cubic perovskite barium ruthenate, temp. 600 K | r2SCAN | force from third-order IFCs as % of that from second-order IFCs at classical thermal displacements: 28 | percentage contribution of four-phonon processes to the scattering of heat-carrying phonons: 16 | percentage contribution of tunneling to thermal conductivity: 10
Cu2CoSnSe4 in I-42m | r2SCAN | formation energy relative to the convex hull: 0.0 meV per atom | atomisation energy per atom: 3.59 eV/atom | density: 5.69 g/cc | SOC-corrected formation energy: -0.348 eV/atom; vs measured: density = 5.6699 g/cm³ (tetragonal, X-ray density)
Zr₄Cu₃P₈ in P4̄m2, no. 115 | r2SCAN | small-sphere absorption in water over the 400–700 nm range: 13 μm²/μm³ | small-sphere absorption in water over the 700–1350 nm range: 4.6 μm²/μm³
Ba₃Cr₂PuO₉ in P3̄m1, no. 164 | r2SCAN+U | density: 7.41 g/cc
ilmenite-type LiNbO3 in R-3 | r2SCAN | elastic stiffness constant C15: -7.4 GPa
Ti₁₉O₃₀ in P1, no. 1 | r2SCAN+U | d ln μ/d ln V of the magnetic moment μ: 0.75 | incompressibility K: 178 GPa
RbNa₂BiCl₆ in R3, no. 146 | r2SCAN+rVV10 | formation energy relative to the convex hull: 28 meV per atom | atomisation energy per atom: 3.17 eV/atom | density: 3.21 g/cc | SOC-corrected formation energy: -1.773 eV/atom
Pt₂AuB₂ in I4/mmm, no. 139 | r2SCAN | unscreened free-electron (Drude) plasma energy: 6.03 eV | minimum unscreened ħω_p over polarizations: 4.05 eV | lowest plasmon energy ħω_pl: 11.14 eV | opaque-surface solar absorptance α_sol: 47 % | T_vis of a 10 nm film: 27 % | spectral extent of optical hyperbolicity: 0.33 eV
MgCd₄Te₅ in I4̄m2, no. 119, mobile electrons | r2SCAN+SOC | S (600 K, doping 1e+18 cm⁻³): -314 uV/K | S (600 K, doping 1e+19 cm⁻³): -140 uV/K | S (600 K, doping 1e+20 cm⁻³): -41 uV/K
KBePO4 in Pna21, at 300 K | r2SCAN | median group velocity v_g of the heat carriers in the most thermally resistive direction: 1.3 km/s
BaSr3O4 in Pm-3m, +2% biaxial strain in the (001) plane, other dimensions held | SevenNet-0 (machine-learned potential) | lowest optical phonon frequency at Γ (imaginary shown as negative): 39.06 1/cm
TiVW₆ in P4/mmm, no. 123 | r2SCAN | bulk modulus: 276 GPa
MgZr4Co5 in P4/mmm | MS1 (remark: doubtful) | mean atomic volume: 16 Å³/atom
KMgAsI₆ in P312, no. 149 | r2SCAN+rVV10 | average partial charge on potassium by Bader partitioning: 0.83 e | average partial charge on magnesium by Bader partitioning: 1.68 e | average partial charge on arsenic by Bader partitioning: 0.69 e | average partial charge on iodine by Bader partitioning: -0.53 e
IrVSe₄ in Cm, no. 8 | r2SCAN+rVV10 | opaque-surface solar absorptance α_sol: 60 % | T_vis of a 10 nm film: 31 % | spectral extent of optical hyperbolicity: 0.00 eV | interband ε_2 averaged over 800–2500 nm: 9.1
half-Heusler LiGaSi | r2SCAN | ratio of bulk to shear moduli (K/G): 1.19 | longitudinal sound velocity v_L: 6.32 km/s | transverse wave speed c_T: 3.98 km/s | average sound velocity: 4.38 km/s | θ_D: 512 K | κ_L,min: 1.2 W/m·K
NiZr₃S₆ in R3̄, no. 148 | HSE06 | highest Ni on-site moment magnitude within atom-centered spheres: 0.98 μB
C₁₁H₁₀N₂O₆ in P1̄, no. 2 | r2SCAN+rVV10 | formation energy relative to the convex hull: 377 meV per atom | atomisation energy per atom: 4.94 eV/atom | density: 1.68 g/cc
Pd₇Au in Fm3̄m, no. 225 | r2SCAN | imaginary part of the dielectric constant due to interband transitions at 0.5 eV: 74 | imaginary part of the dielectric constant due to interband transitions at 0.75 eV: 46 | imaginary part of the dielectric constant due to interband transitions at 1 eV: 37 | imaginary part of the dielectric constant due to interband transitions at 1.25 eV: 30 | imaginary part of the dielectric constant due to interband transitions at 1.5 eV: 26 | imaginary part of the dielectric constant due to interband transitions at 2 eV: 17
MnCuSb (copper manganese antimonide) in F4̄3m, no. 216 | r2SCAN | largest local moment: 4.20 μB | μ_0M_s: 0.00 T | abs(P(E_F)): 0.00 % | energy gain of the FM state over the most stable alternative spin configuration: -47 meV per magnetic atom; vs measured: ordered moment = 3.95 μB (cubic half-Heusler, for Mn)
GaAl₃SbPAs₂ in Imm2, no. 44, Imm2 atomic arrangement with 50% mixed pairs | HSE06 | density: 3.954 g/cc | mean NN distance: 2.444 Å | lattice constant a: 8.126 Å | b lattice parameter: 8.142 Å | unit-cell parameter c: 11.51 Å
HfZr2S2Se4 in P3m1, at 6 GPa | rVV10 | lowest optical phonon frequency at Γ (imaginary shown as negative): 34.74 1/cm
MgCdS₂ in Cm, no. 8 | r2SCAN | static k value: 8
CoNi₂InC in P4/mmm, no. 123 | r2SCAN | L*: 71 | CIELAB a*: 0.00 | color parameter b*: 11 | chroma C*: 11
PaS₃ in P2₁/m, no. 11 | r2SCAN+rVV10 | ω_p: 0.77 eV | RMS Fermi velocity: 1.61 ×10⁵ m/s | λ × ρ_0: 136 ×10⁻¹⁶ Ω m² | lowest plasma frequency ω_p: 0.07 eV | maximum plasma energy ħω_p: 1.32 eV | product of resistivity and electron mean free path along the most favourable axis: 47.0 ×10⁻¹⁶ Ω m²
Ce₆CO₅ in C2/m, no. 12 | r2SCAN | carbon electric field gradient (V_zz): -0.06 ×10²¹ V/m² | C-site field-gradient asymmetry parameter: 0.58
CaScPt₂Zn in I4̄m2, no. 119 | SevenNet-0 (machine-learned potential) | formation energy: -0.9 eV/atom
YRuIrB2 in I-4m2 | r2SCAN | B 2p PDOS per atom integrated over occupied states: 2.4 | E_F-referenced center of mass of the occupied B 2p partial DOS: -3.93 eV
ZnFe₂F₆ in P4₂/mnm, no. 136 | r2SCAN+U | zinc electric field gradient (V_zz): 3.32 ×10²¹ V/m² | Zn-site field-gradient asymmetry parameter: 0.91 | magnitude of C_Q(Zn): 9.78 MHz | highest ν_NQR(Zn): 2.62 MHz | iron electric field gradient (V_zz): 17.3 ×10²¹ V/m² | Fe-site field-gradient asymmetry parameter: 0.25
Cs₂FeF₅ in P4/mmm, no. 123 | r2SCAN+U | mean atomic volume: 22 Å³/atom
HfZrS₆ in Pm, no. 6 | HSE06 | calculated min. direct gap: 2.01 eV | calculated band-gap energy (incl. SOC): 1.94 eV | calculated SOC-corrected minimum direct gap: 2.00 eV
MnCoPtNi in Pmmm | PBEsol | formation energy: -0.1 eV/atom